First-principles data

With PBEsol+D3(BJ), we obtain for ordered Ga0.5Al0.5Se [P-6m2, no. 187] a V/N of 23.3 Å³/atom.
Calculations on Cs2SnCl2At2 [I4/mmm, no. 139] (at 0.5 GPa) with SCAN yield a V/N of 42.2 Å³/atom.
With DFT (PBEsol), we obtain for Sn3GeSi9C [Cm, no. 8] a V/N of 20.9 Å³/atom.
With r²SCAN+rVV10, we obtain for Cu2GeF8 [C2/m, no. 12] a V/N of 11.7 Å³/atom.
With DFT (r2SCAN), we obtain for TiTaAl [Pnma, no. 62] a V/N of 16.8 Å³/atom.
Calculations on Ta4C3 [P63/mmc, no. 194] with DFT (PBEsol) yield a V/N of 12.2 Å³/atom.
With hybrid DFT (HSE06), we obtain for Ti2Co3NiSiGe3 [P1] (+2% uniaxial strain along [100]) a V/N of 13.4 Å³/atom.
With r²SCAN+rVV10, we obtain for C15H15NO4S [P-1] a V/N of 9.6 Å³/atom.
With optPBE-vdW, we obtain for Ti3Cu2 [I4/mmm] (at 4 GPa) a V/N of 14.6 Å³/atom.
With DFT (r2SCAN), we obtain for WC-type ZrSe a V/N of 20.1 Å³/atom.
In the lab, NaSbS2 (P-1) shows a volume of 23.95 Å³/atom (diffraction). With r²SCAN+rVV10, we obtain for alpha-NaSbS2 a V/N of 23.6 Å³/atom.
With DFT (r2SCAN), we obtain for Sc2Ti2N3 [I4/mmm, no. 139] a V/N of 11.9 Å³/atom.
With SevenNet-0 (machine-learned potential), we obtain for SrSnS3 [Pm-3m] (at 12 GPa) a V/N of 22.0 Å³/atom.
With r²SCAN+rVV10, we obtain for C18H30N12NiO8S6 [P-1, no. 2] a V/N of 9.9 Å³/atom.
Calculations on Ca2NbMoO6 [C2/m, no. 12] with r²SCAN+U yield a V/N of 12.4 Å³/atom.
Calculations on L12 Pt3Al ((110) plane strained biaxially by +1.6%) with DFT (PBEsol) yield a V/N of 14.8 Å³/atom.